Values from experiment

compound & method & volume of the conventional unit cell [Å³] \\
\hline
Sr2Pb (Pnma, Z = 4, diffraction) & experiment & 461.6 \\
Ta3P (P42/nbc, Z = 8, diffraction) & experiment & 517.1 \\
CeRh2As2 (tetragonal CaBe2Ge2-type, P4/nmm, Z = 2, x-ray diffraction with Rietveld refinement) & experiment & 180.6 \\
LaFeGe3 (I4mm, Z = 2, powder X-ray diffraction) & experiment & 190.5 \\